Compound	Space group	Case	lab value	Theory	Remark	Result
Ga2MgMnO6	R3, rhombohedral	at 300 K	-	r²SCAN+U	-	force from third-order IFCs as % of that from second-order IFCs at classical thermal displacements 13; percentage contribution of four-phonon processes to the scattering of heat-carrying phonons 4; percentage of κ_lat carried by phonon coherences 3
cubic CaGeO3 perovskite	Pm-3m	-	CaGeO3 (Pnma): volume = 10.32 Å³/atom (diffraction)	TM	-	average volume per atom 10.6 Å³/atom
Al7Au3Y	R-3c, rhombohedral	-	-	r²SCAN	-	elastic constant C11 184 GPa; elastic constant C12 74.6 GPa; elastic constant C13 66.0 GPa; elastic constant C33 244 GPa; elastic constant C44 83.3 GPa; elastic constant C14 -2.0 GPa
KLuTe2	R-3m, rhombohedral	-	-	PBEsol	-	elastic modulus C13 18.79 GPa; elastic modulus C33 50.52 GPa; elastic modulus C44 20.92 GPa; Poisson's ratio (Voigt–Reuss–Hill average) 0.241; aggregate compressional wave velocity VP 3.119 km/s; transverse sound velocity vt of the polycrystalline aggregate 1.822 km/s
Ga2S5Si	P2, monoclinic	-	-	r²SCAN+rVV10	-	average volume per atom 21.2 Å³/atom
La6RuRhPt2	R3	-	-	r²SCAN	-	B0 42 GPa
InMg2Pt2Sc5	P4/mbm, tetragonal	-	-	r²SCAN	-	mean Bader effective charge QB of Sc 1.42 e; mean Bader effective charge QB of Mg 0.59 e; mean Bader effective charge QB of Pt -3.08 e; mean Bader effective charge QB of In -2.15 e
Br5Pa2	P2_1/m, monoclinic	-	-	r²SCAN+rVV10	-	total magnetic moment per atom 0.00 μ_B/atom
C6H2N6O2	P2_1/c, monoclinic	-	-	r²SCAN+rVV10	-	elastic constant C46 -0.9 GPa
In2GaAlTe4	C2	-	-	r²SCAN+rVV10	elastically unstable	elastic constant C11 26.8 GPa; elastic constant C12 21.6 GPa; elastic constant C13 7.0 GPa; elastic constant C22 28.5 GPa; elastic constant C23 18.0 GPa; elastic constant C33 96.5 GPa
Sr2Pd3BiSb4	P-4m2	-	-	r²SCAN+rVV10	-	N(EF) 0.40 per eV per atom
AuTe2Y	R-3m, rhombohedral	-	-	HSE06	-	calculated Eg (direct) 2.235 eV
C28H10F8Te4	P21/c	-	-	r²SCAN+D3(BJ)	-	average volume per atom 12.4 Å³/atom
AlCuTe2	Pm, monoclinic	-	-	r²SCAN+D3(BJ)-ATM+SOC	-	average volume per atom 26.5 Å³/atom
2H-MoS2	P6_3/mmc, hexagonal	Ni_i defect	-	HSE06	further charges may be stable	ZPL of the conduction-band-to-defect transition (initial charge state +1) 0.97 eV; relaxation energy E_rel (electron capture, initial charge +1) 0.16 eV; average phonon energy for electron capture in charge state +1 38 meV; lower bound on the electron–phonon coupling strength (Huang–Rhys S) for electron capture at defect charge +1 4.3; classical NMP barrier (e⁻ capture, initial charge state +1) 0.99 eV; emission peak energy for radiative electron capture in charge state +1 0.80 eV
Cs2KThAt6	P4/mmm	-	-	HSE06	-	maximum absolute local magnetic moment on Th (atomic-sphere integration) 0.44 Bohr magnetons
MgGa2GeN4	I-42m	N vacancy	-	DD-RSH-CAM	-	(0/1−) CTL above the VBM 3.77 eV; (0/1−) CTL below the CBM 0.17 eV
MgZnO2	I41/amd	-2.25% biaxial strain in the (001) plane, other dimensions held	Mg0.5Zn0.5O (alloy): band gap = 4.5 eV (film, metastable solid solution)	PBEsol	-	calculated electronic band gap 2.02 eV
NpRa2S4	Pbam, orthorhombic	-	-	r²SCAN+rVV10 shifted to the HSE06 gap	-	refractive index at 589 nm for light polarized along a 2.30; RI at 589 nm (along b) 2.32; refractive index for 589 nm light polarised parallel to the c-axis 2.44
AuNb2	P4/nmm, tetragonal	-	-	r²SCAN	-	elastic constant C11 252 GPa; elastic constant C12 163 GPa; elastic constant C13 145 GPa; elastic constant C33 274 GPa; elastic constant C44 21.8 GPa; elastic constant C66 64.0 GPa
IrPaY	Pnma, orthorhombic	-	-	r²SCAN	-	mass density 11.86 g/cm³; decomposition energy ΔEd (compound minus competing phases) 24 meV atom⁻¹; atomization energy per atom 6.57 eV per atom; DOS at EF 0.97 per eV per atom
Fe6Pd12Zn	R-3, rhombohedral	-	-	r²SCAN	-	unscreened plasma frequency 5.00 eV; RMS Fermi velocity 4.75 ×10⁵ m/s; product of resistivity and mean free path 13.7 ×10⁻¹⁶ Ω m²; ħω_p,min 5.00 eV; plasma frequency along the direction where it is highest 5.01 eV; ρλ product along the best axis 13.6 ×10⁻¹⁶ Ω m²
BaPt2GeBi	P21/m	-	-	r²SCAN	-	elastic constant C44 30.7 GPa; elastic constant C55 34.9 GPa; elastic constant C66 26.5 GPa; elastic constant C25 -6.6 GPa; elastic constant C35 4.9 GPa
Cu2Se3Si	P3_1, trigonal	(01-11) slab	-	r²SCAN+D4	may be polar	specific surface energy 0.56 J/m2